Compound	Space group	Case	Functional	Remark	Net magnetic moment [μB per atom]	experimental value
Fe3GaTa2	R-3m, #166	-	r²SCAN	-	0.00	-
Al2CoNi3	P4mm, #99	-	GGA-PBEsol	-	0.10	-
FeMoN2	P63/mmc, #194	-	r²SCAN	-	0.00	-
FeO8PuSc2	Cmmm, #65	-	r2SCAN+U	-	0.00	-
Cd5Mg7O12	P-3m1, #164	-	r²SCAN	-	0.00	-
Ni3Be2Zn	P-3m1	-	r²SCAN	the magnetic order is undecided	0.06	-
CaO6RuSrY	Pc, #7	-	r²SCAN	-	0.00	-
F6LiMoTl	P312, #149	-	mTASK	-	0.22	-
Fe3RuScSn4Zr3	Pm, #6	-	r²SCAN	-	0.00	-
CdO3V	Pnma, #62	-	r2SCAN+U	-	0.20	net moment = 0.2 μB/atom (roughly, at 2 K, by SQUID magnetometry, on a polycrystal)
MoS5TeV2	P3m1, #156	-	PBEsol+SOC	-	0.16	-
ClCuLaNb2O7	P4/mmm, #123	-	r2SCAN+U	-	0.00	-
CuGa5Ru4	P4/mmm, #123	-	r²SCAN	-	0.03	-
In2IrO6(001) slab	P42/mnm, #136	9.8-Å-thick slab	r2SCAN+D3(BJ)	-	0.33	-
Ni5Rh3	Cmmm, #65	-	GGA-PBEsol	-	0.22	-
Cr2O8ScY	F222, #22	-	r2SCAN+U	-	0.17	-
AsCdP	I212121, #24	-	r2SCAN+rVV10	-	0.00	-
GeS4SeZr2	Pnma, #62	-	r²SCAN	-	0.00	-
Ag2MgGeTe4	I-42m	-	r2SCAN+rVV10	-	0.00	-
O5ScTiY	Pnma, #62	-	HSE	-	0.00	-
B2OS2	P-3m1	-	r2SCAN+D4	-	0.00	-
As2F12Mn	P-1, #2	freestanding sheet, 1L	HSEsol	-	0.33	-
CrSbS3	Pnma	-	r2SCAN+rVV10	-	0.60	-
Cs2S2	Immm, #71	-	r²SCAN	-	0.00	-
CsTe3YZn	Cmcm, #63	-	r²SCAN	-	0.00	-
Co2Fe3Ni	C2/m, #12	at p = 9 GPa	vdW-DF-C09	-	1.48	-
AlBaLiSb2	P3m1, #156	-	r²SCAN	-	0.00	-
BiCaFeHfO6	R3, #146	-	RS-DDH	not the ground state	0.50	-
CFNb	P4/mmm, #123	-	r²SCAN	-	0.00	-
CoFe3V4	P4/mmm, #123	-	r²SCAN	-	0.01	-
UPAs	P4/nmm	(100) surface, 3.8 Å film	HSE	doubtful: a missing or small moment may come from starting with too little spin, or none	0.00	-
Al3CuFe2	P4/mmm, #123	-1.5% [110] uniaxial strain	r²SCAN	-	0.03	-